First-principles data

r2SCAN+rVV10 predicts that Cs4Li2WNiAs4 [I222] has an atomic volume of 27.3 Å³/atom.

r2SCAN predicts that PdF4 [R-3] has an atomic volume of 12.9 Å³/atom. As measured, PdF4 (Fdd2) has a volume of 12.57 Å³/atom (diffraction).

r2SCAN gives Ba2Ag15Ga2 [R-3m] an atomic volume of 20.6 Å³/atom.

WC gives Ti2VC [P6_3/mmc] an atomic volume of 13.0 Å³/atom.

r2SCAN gives TiSn3Ge4O12 [R-3] an atomic volume of 15.2 Å³/atom.

HSE06 gives NiAs-type MnSe an atomic volume of 20.2 Å³/atom. In the lab, MnSe (P63mc) shows a volume of 24.70 Å³/atom (diffraction).

r2SCAN predicts that YVO4 [P21/c] has an atomic volume of 12.4 Å³/atom. When YVO4 (I41/amd) is measured, the volume is 13.28 Å³/atom (diffraction).

r2SCAN+rVV10 predicts that Rb4PaU3S12 [Im-3m] has an atomic volume of 28.1 Å³/atom.

LDA gives Sr2CuGa3 [P-6m2] (remark: doubtful: it relaxed to a cell whose proportions differ from the given one's by over 8%) an atomic volume of 23.1 Å³/atom.

HSE06 gives BeZn2SeTe2 [Imm2] an atomic volume of 24.6 Å³/atom.

r2SCAN gives BaNi3Si2 [C2/m] an atomic volume of 17.4 Å³/atom.

r2SCAN gives LiY2OsO6 [P2_1/c] an atomic volume of 11.4 Å³/atom.

r2SCAN predicts that Y5MgAg6 [Immm] has an atomic volume of 23.0 Å³/atom.

r2SCAN predicts that NdY3S6 [P2_1/m] has an atomic volume of 23.8 Å³/atom.

r2SCAN predicts that LiCe2AgO2Te2 [P-4m2] has an atomic volume of 21.6 Å³/atom.

HSE06 predicts that MgPtZnIn [F-43m] has an atomic volume of 17.2 Å³/atom.